crystal, symmetry, system, method, remark, result, observed
Cu2Ge2As3P, C2, -, r2SCAN, -, modulus of rigidity (G) 21.6 GPa; modulus of elasticity 59.4 GPa; Poisson coefficient 0.38; density 5.34 g/cc; hydrostatic bulk modulus 79.0 GPa; universal anisotropy index A^U 1.7, -
non-crystalline Sb₁₀Te₇₅Se₁₅, -, -, r²SCAN+rVV10, a learned potential made the glass, harmonic c_V at 100 K 0.176 J g⁻¹ K⁻¹; harmonic c_V at 150 K 0.192 J g⁻¹ K⁻¹; harmonic c_V at 200 K 0.199 J g⁻¹ K⁻¹; harmonic c_V at 250 K 0.202 J g⁻¹ K⁻¹; harmonic c_V at 300 K 0.204 J g⁻¹ K⁻¹; harmonic c_V at 400 K 0.206 J g⁻¹ K⁻¹, -
weberite-type La₃TaO₇ (001) surface, -, "outermost layer La₂O₃, subsurface 2 O, from the bulk band edges", HSE06, -, surface ionization potential 4.84 eV, -
trigonal BaZn₃(BO₃)₂F₂, P-3, -, r2SCAN, -, V_zz at the F nucleus 5.10 ×10²¹ V/m²; quadrupole asymmetry parameter for fluorine 0.00, -
triclinic NaPbCu₂Cl₆, P1, -, HSE06, -, theoretical lowest direct bandgap 0.30 eV, -
Sr4Pd2Ag3, C2/m, -, r2SCAN, -, bare intraband plasma frequency ħω_p 3.13 eV; minimum unscreened plasma energy over polarizations 2.07 eV; first (lowest) plasmon energy 7.67 eV; Q_LSP (−ε′/ε″) at 633 nm 0.87; fraction of incident sunlight absorbed by an opaque specimen 39 %; visible light transmission (VLT) through a 10 nm film 50 %, -
cadmium thiochromite thiospinel, -, -, r²SCAN+D4, -, spin magnetic moment of Cr 2.79 Bohr magnetons, "ordered moment 3 μB (normal cubic spinel, single crystal, for Cr, 2 K, SQUID magnetometry)"
Fe2VAl, Fm-3m, -, r2SCAN, -, "single-axis rms displacement u_rms (Fe, 298 K) 0.051 Å; single-axis rms displacement u_rms (V, 298 K) 0.053 Å; single-axis rms displacement u_rms (Al, 298 K) 0.057 Å", -
tetragonal Ga₄SnSb₂Te, I-4, temperature: 300, r²SCAN+rVV10, -, c-axis lattice thermal conductivity at 300 K from the Boltzmann transport equation with r2SCAN 12.53 W/(m·K), -
monoclinic AgAlTeSe, Cc, p-type transport, r²SCAN + spin-orbit coupling, -, 900 K Seebeck coefficient when doped to 1e+18 carriers per cubic centimeter 705 uV/K; 900 K Seebeck coefficient when doped to 1e+19 carriers per cubic centimeter 508 uV/K; 900 K Seebeck coefficient when doped to 1e+20 carriers per cubic centimeter 317 uV/K; 900 K Seebeck coefficient when doped to 1e+21 carriers per cubic centimeter 151 uV/K, -
tetragonal Nb₄ZnGa, P4/mcc, -, r2SCAN, -, atomic volume 16.9 Å³/atom, -
monoclinic LaSnF₇, P2₁/c, p-type transport, HSE06 + spin-orbit coupling, "The holes are so heavy that they may hop rather than move in bands, which the calculation assumes", 900 K Seebeck coefficient when doped to 1e+18 carriers per cubic centimeter 850 uV/K; 900 K Seebeck coefficient when doped to 1e+19 carriers per cubic centimeter 651 uV/K; 900 K Seebeck coefficient when doped to 1e+20 carriers per cubic centimeter 453 uV/K; 900 K Seebeck coefficient when doped to 1e+21 carriers per cubic centimeter 258 uV/K, -